DFT results

At the r2SCAN+rVV10 level, Li5Hf3Se8 [P4_332] shows a K_0 of 51 GPa.
At the r2SCAN meta-GGA level, Ba4SrGaAl5 [P-6m2] shows a formation energy from the elements of -0.31 eV/atom.
According to rev-vdW-DF2, the (11-20) surface plane of Ti3InS6 [R-3] (11.6 Å film) has a DOS near E_F (about ±0.2 eV) of 0.405 states/eV per atom.
According to r2SCAN+SOC, hole carriers in Bi2MgTe4 [R-3m] (remark: The undoped crystal's own electrons and holes change the coefficient by 10 μV/K or more up to 10¹⁸ per cm³ at 300 K, up to 10¹⁹ at 600 K and up to 10²⁰ at 900 K, and the second set's often at heavier doping and lower temperature too. Those values, of which some even have their sign reversed, hang on the gap, and on giving electrons and holes the same relaxation time. r2SCAN usually makes a gap too narrow. HSE06 gives these bands a gap of 0.16 eV) has a Seebeck coefficient (1e+18 cm⁻³ doping, 900 K) of -61 μV/K, a Seebeck coefficient (1e+20 cm⁻³ doping, 900 K) of 176 μV/K and a Seebeck coefficient (1e+21 cm⁻³ doping, 900 K) of 128 μV/K.
According to r2SCAN meta-GGA, Ti2Co4GaGe [R-3m] has a formation energy from the elements of -0.50 eV/atom.
According to r2SCAN+rVV10, CrSiTe3 [R-3] has an E_exfol of 17.75 meV/Å^2.
According to r2SCAN meta-GGA, Cu2CoSiS4 [I-42m] has a maximum phonon frequency of 504 cm-1, a highest zone-center longitudinal optical phonon frequency of 504 cm-1, a mean vibrational frequency of 243 cm-1, a Debye temp. (from avg. phonon frequency) of 466 K, a largest gap in the vibrational density of states (VDOS) of 97 cm-1 and a zero-point energy (ZPE) of 45.2 meV per atom.
According to r2SCAN+rVV10 with HSE06 band edges, Te on I's site in PtI3 [C2/c] (site 8f at 0.14 0.1 0.12, in equilibrium with the phases into which the crystal would decompose) has a formation energy for E_F in the middle of the band gap of 0.69 eV.
At the r2SCAN meta-GGA level, Pd3Pb2As [Cmc21] shows a nearest-neighbour bond length d(Pd–As) of 2.49 Å and a nearest-neighbour bond length d(Pd–Pb) of 2.78 Å.
According to r2SCAN meta-GGA, CaMgTl2BrCl5 [P1] (at 4 GPa) has a min. optical phonon freq. at Γ (imag. as negative) of 37.10 cm-1, a direction-averaged optical dielectric constant of 3.708 and a long-wavelength index of refraction (isotropic average) of 1.926.
At the DFT (PBEsol) level, Ti2FeNiPbSb [R3m] shows a crystallographic density D_x of 8.64 g cm⁻³ and a total DOS at the Fermi energy of 0.94 per eV per atom.
At the r2SCAN+rVV10 level, Bi2Te [P-3m1] shows a Bi-6s N(E_F) per eV per Bi atom of 0.003, a Bi-6p N(E_F) per eV per Bi atom of 0.046, a Te-5s N(E_F) per eV per Te atom of 0.008 and a Te-5p N(E_F) per eV per Te atom of 0.017.
At the DFT (PBEsol) level, SrAl2SnO6 [R-3] shows a Debye temperature from elastic constants of 520.0 K.
According to r2SCAN with HSE06 band edges, a Mg-on-Pt antisite in double perovskite La2MgPtO6 (remark: further charges may be stable) has a (-2/-1) defect level above the top of the valence band of 0.61 eV and a (-2/-1) defect level below the bottom of the conduction band of 3.29 eV.
At the r2SCAN with HSE06 band edges level, Tb on Sr's site in Sr2ZnMoO6 [I4/m] (in the growth that favours it most) (remark: further charges may be stable) shows a formation energy (charge +1, Fermi level at VBM) of -1.97 eV and a formation energy (charge 0, Fermi level at VBM) of 0.93 eV.
According to r2SCAN meta-GGA, SnRuSe [P2_1/c] has a colour parameter L* of 72, a CIELAB red-green coordinate a* of -1, a CIELAB yellow-blue coordinate b* of -2 and a C* (CIELAB color) of 2.
At the r2SCAN+rVV10 with HSE06 band edges level, the Sb2Se3(100) [Pnma]/LiO(10-10) [P6_3/mmc] heterointerface shows a barrier height for holes going from Sb2Se3 to LiO of -0.0911 eV and a barrier height for electrons going from LiO to Sb2Se3 of -3.11 eV.
At the r2SCAN+rVV10 level, CaIn2I8 [C2/m] shows an E_hull of 29 meV per atom, a cohesive energy (E_coh) of 2.66 eV/atom, a crystallographic density D_x of 4.49 g cm⁻³ and a formation enthalpy with spin-orbit coupling of -0.909 eV/atom.
At the HSE06 hybrid DFT level, In2CoNiSb2 [R3m] (+0.5% biaxial strain in the (10-10) plane) shows an average volume per atom of 19.5 Å^3/atom.
At the r2SCAN+rVV10 level, RbCaSnCl5 [C2/c] shows a nearest-neighbour bond length d(Sn–Cl) of 2.61 Å, a nearest-neighbour bond length d(Ca–Cl) of 2.73 Å and a nearest-neighbour bond length d(Rb–Cl) of 3.27 Å.
According to r2SCAN+rVV10, C18H14F4I2N2S2 [P-1] has an average volume per atom of 12.4 Å^3/atom. When it is measured, the volume is 13.04 Å³/atom (180 K, diffraction).
At the r2SCAN shifted to the HSE06 gap level, α-silver neptunyl(V) selenite shows a RI (long-wavelength limit) of 1.92, an optical permittivity ε_opt of 3.69, a refractive index at a wavelength of 589 nm of 1.95, an optical anisotropy Δn in the long-wavelength limit of 0.127, a birefringence at 589 nm of 0.133 and an Abbe number of 44.
According to the RPA on formation and cohesion (on r2SCAN's orbitals), HfTaIr6 [Fm-3m] has an E_f (RPA) of -0.80 eV/atom and a RPA atomization energy per atom of 8.04 eV/atom.
At the r2SCAN meta-GGA level, La8Ag2In [C2/m] shows a product of resistivity and electron mean free path along the least favourable axis of 29.3 ×10⁻¹⁶ Ω m².
At the DFT (PBEsol) level, theta-aluminum oxide (-1% biaxial strain in the (001) plane) (remark: without LO-TO splitting) shows a highest phonon wavenumber at q = 0 (without LO–TO splitting) of 819 cm-1. In the lab, unstrained Al2O3 (corundum, R-3c) shows a highest zone-centre phonon of 751 cm⁻¹ (ceramic, Raman backscattering).
At the r2SCAN+U level, Mn3SnO6 [Pc] shows a hole effective mass along the b axis of 2.3 m_e and a hole mass 5° off the a-axis of 21 m_e.
At the HSE06+SOC level, Ca3Al2As4 [C2/c] shows a Seebeck coefficient S (undoped, DOS scattering, 900 K) of 838 μV/K.
At the r2SCAN meta-GGA level, BaZnTe2O7 [Ama2] shows a maximum phonon frequency of 797 cm-1, a highest zone-center longitudinal optical phonon frequency of 797 cm-1, a mean vibrational frequency of 340 cm-1, a Debye temp. (from avg. phonon frequency) of 652 K, a largest gap in the vibrational density of states (VDOS) of 0 cm-1 and a zero-point energy (ZPE) of 63.2 meV per atom.
At the HSE06+D3(BJ) level, AlGa3Se8 [P1] shows an average volume per atom of 24.2 Å^3/atom.
At the r2SCAN with the coupling to phonons level, Zr2V2C3 [C2/m] shows a γ (r2SCAN, with SOC correction if any) of 10.22 mJ/(mol K²).
At the HSE06 hybrid DFT level, Ti on Si's site in amorphous Si3N4 (mean over sites) (remark: this method failed its lab check in oxides; a learned potential made the glass; the carrier often lies away from the defect) shows a (0/+1) defect level above the top of the valence band of 0.15 eV, a (0/+1) defect level below the bottom of the conduction band of 4.06 eV, a (-2/-1) defect level above the top of the valence band of 3.18 eV, a (-2/-1) defect level below the bottom of the conduction band of 1.03 eV, a (-2/0) defect level above the top of the valence band of 3.03 eV and a (-2/0) defect level below the bottom of the conduction band of 1.18 eV.
At the r2SCAN meta-GGA level, Zr2CoPtCu2In2 [P-4m2] shows a formation energy from the elements of -0.47 eV/atom.